Experiment gives Li2In2SiS6 (Cc) a volume of 21.87 Å³/atom (296 K, diffraction).
Q: What does vdW-DF-cx give for Li$_2$In$_2$SiS$_6$ (space group Cc)?
A: The mean atomic volume is 22 Å³/atom.

Task: estimate the mBEEF result for PbSiO4 (space group I-4).
Answer: mean atomic volume 18 Å³/atom

Task: estimate the HSE06 result for CdIn$_3$AsTe$_4$ (space group P1).
Answer: mean atomic volume 34 Å³/atom

Q: What does r2SCAN give for SrPd$_2$Ag$_{10}$ (space group Fmmm)?
A: The mean atomic volume is 19 Å³/atom.

Q: What does r2SCAN give for HfZnAsN (space group Pmmn)?
A: The mean atomic volume is 17 Å³/atom.

Task: estimate the HISS result for Re$_2$CoAl$_3$ (space group P4/mmm).
Answer: mean atomic volume 13 Å³/atom

Q: What does r2SCAN give for Li$_2$Mn$_2$GeO$_5$ (space group Imm2)?
A: The mean atomic volume is 11 Å³/atom.

Task: estimate the LDA result for Mg$_2$SnCdS$_4$ (space group C2/m).
Answer: mean atomic volume 19 Å³/atom

Q: What does r2SCAN+rVV10 give for CsLaCuCl$_5$ (space group C2/c)?
A: The mean atomic volume is 32 Å³/atom.

Task: estimate the r2SCAN+rVV10 result for Ca$_5$In$_4$Sb$_5$ (space group P4nc).
Answer: mean atomic volume 29 Å³/atom

Task: estimate the r2SCAN result for RbBa$_2$AgHg$_2$Se$_2$S$_2$F$_2$ (space group C2/m).
Answer: mean atomic volume 25 Å³/atom

Task: estimate the r2SCAN result for BaSr$_2$Pd$_2$ (space group Cmc2$_1$).
Answer: mean atomic volume 34 Å³/atom

In the lab, unstrained ZnGeN2 (Pna21) shows a volume of 11.40 Å³/atom (diffraction).
Task: estimate the r2SCAN result for orthorhombic ZnGeN$_2$ (space group Pna2$_1$) (uniaxially strained by -2% along [100]).
Answer: mean atomic volume 11 Å³/atom

Experimentally, unstrained CaGe2O5 (P1) has a volume of 11.28 Å³/atom (diffraction).
Q: What does rigid-ion Morse (force field) give for titanite-type CaGe2O5 (space group C2/c) (-1.2% biaxial strain in the (100) plane)?
A: The mean atomic volume is 12 Å³/atom.

When LiO3 (Imm2) is measured, the volume is 9.78 Å³/atom (diffraction).
Task: estimate the MS0 result for LiO$_3$ (space group Imm2).
Answer: mean atomic volume 9 Å³/atom

Experimentally, SnGeS3 (P21/c) has a volume of 24.47 Å³/atom (diffraction).
Q: What does LDA give for SnGeS$_3$ (space group R-3)?
A: The mean atomic volume is 21 Å³/atom.

In experiments on RhSb (Pnma), the volume is 18.26 Å³/atom (diffraction).
Task: estimate the r2SCAN result for RhSb (space group Pnma).
Answer: mean atomic volume 19 Å³/atom

As measured, TaSn2 (Fddd) has a volume of 22.04 Å³/atom (diffraction).
Task: estimate the OFR2 result for TaSn$_2$ (space group Fddd).
Answer: mean atomic volume 22 Å³/atom

In the lab, CsI (Pm-3m) shows a volume of 47.62 Å³/atom (diffraction).
Q: What does LAK give for CsCl-type CsI (space group Pm-3m)?
A: The mean atomic volume is 49 Å³/atom.

Q: What does PBEsol give for NaMgLa2 (space group Pmm2)?
A: The mean atomic volume is 31 Å³/atom.

Task: estimate the r2SCAN+rVV10 result for TlHfSe$_2$F (space group P2$_1$/m).
Answer: mean atomic volume 24 Å³/atom

Q: What does PBEsol give for ordered ScAl$_{0.5}$In$_{0.5}$O$_3$ (space group P2$_1$/c)?
A: The mean atomic volume is 11 Å³/atom.

Q: What does r2SCAN+rVV10 give for Sn$_4$Sb$_2$P (space group R-3m)?
A: The mean atomic volume is 27 Å³/atom.

Task: estimate the LDA result for MgSi$_2$ (space group P4$_2$/mnm).
Answer: mean atomic volume 23 Å³/atom